* hexagonal LiO, at 3 GPa: HSEsol theoretical smallest direct gap 4.427 eV; vs lab value: LiO (P63/mmc) at ambient pressure: optical gap = 3.0 eV (powder, 295 K, UV/Vis diffuse reflectance)
* SrBiO₂I (Cmcm): r2SCAN meta-GGA density 6.48 g/cm³, cohesive energy 4.22 eV/atom
* ZnSe (P6₃/mmc): GGA-PBEsol (remark: without LO-TO splitting) highest zone-center phonon frequency 192 cm-1; vs lab value: ZnSe (zinc blende, F-43m): highest zone-centre phonon = 205 cm⁻¹ (powder, 300 K, Raman scattering)
* LiPtAs (F-43m): r2SCAN meta-GGA density 9.25 g/cm³, states at Fermi level 0.48 per eV per atom
* TiTaNbC₃ (I4mm): GGA-PBEsol lattice constant a 3.115 Å, lattice constant c 13.18 Å, density 9.291 g/cm³, mean distance to the nearest neighbour 2.162 Å
* goethite (FeO(OH)), gap: HSE06, wavelength: 589, thickness: 500: r2SCAN with independent particles and HSE06's gap, at 589 nm refractive index at 589 nm, if that lies below the direct gap 2.26, birefringence at 589 nm, if that lies below the direct gap 0.030
* TiAl3-type TaGa₃: r2SCAN meta-GGA net magnetic moment 0.00 μB/atom
* cubic perovskite TlNiF₃: r2SCAN meta-GGA net magnetic moment 0.00 μB/atom; vs lab value: TlNiF3 (6H, P63/mmc): saturation moment per atom = 0.084 μB (77 K)
* TaOsSb (P4/nmm): r2SCAN meta-GGA density 14.31 g/cm³, energy above competing phases 511 meV/atom, cohesive energy 5.98 eV/atom, states at Fermi level 0.72 per eV per atom
* LiPt₄Ga₈ (Pm3̄m): r2SCAN meta-GGA formation energy -0.64 eV/atom
* ZnTe (Cmcm): r2SCAN+rVV10 formation energy -0.26 eV/atom; vs lab value: ZnTe (F-43m): formation enthalpy = -119.2 kJ/mol, or -0.6177 eV/atom (experimental value from handbooks)
* Mo2AsN (P-6m2): GGA-PBEsol (remark: without LO-TO splitting) highest zone-center phonon frequency 454 cm-1
* BaNi₂H₆ (P6/mmm): r2SCAN, from the Fermi surface mean plasma frequency 2.59 eV
* Ni₃CoO₄ (R3̄m): a learned potential, quasi-harmonic to first order, on a structure that the potential relaxed and DFT didn't thermal expansion along c at 300 K by a learned potential 10.0 10⁻⁶/K
* CsUS₃ (R3̄): r2SCAN+rVV10 shear modulus 10 GPa, Young's modulus 26 GPa
* BaWO₄ (I4̄2m): GGA-PBE net magnetic moment 0.00 μB/atom
* Cs₂KSb (F4̄3m): r2SCAN with spin-orbit coupling spin splitting at the valence edge in r2SCAN 3 meV, Rashba coefficient of the valence edge in r2SCAN 0.14 eV Å, spin splitting at the conduction edge in r2SCAN 0.000 meV, Rashba coefficient of the conduction edge in r2SCAN 0.00 eV Å, valley splitting of the valence edge in r2SCAN 0.000 meV
* ordered In₀.₅Al₀.₅P (Pmn2₁): r2SCAN meta-GGA lattice constant a 4.008 Å, lattice constant b 6.960 Å, lattice constant c 6.571 Å, density 3.692 g/cm³, mean distance to the nearest neighbour 2.406 Å, shortest distance between two atoms 2.352 Å
* CrS (P4₂/mmc): GGA-PBE net magnetic moment 0.00 μB/atom
* Re3Al (Pm-3n): GGA-PBE volume 14.8 Å³/atom
* Ag₃NbTe₄ (P4̄3m): r2SCAN+rVV10 volume 31.9 Å³/atom
* Ti4Fe3Re (Im-3m): PET-OMAD-S (machine-learned potential) volume 13.1 Å³/atom
* fcc Li: DFT-LDA volume 18.4 Å³/atom; vs lab value: volume = 21.35 Å³/atom (diffraction)
* Zr4Ti3GeO16 (P1): r2SCAN meta-GGA density 5.37 g/cm³, cohesive energy 6.92 eV/atom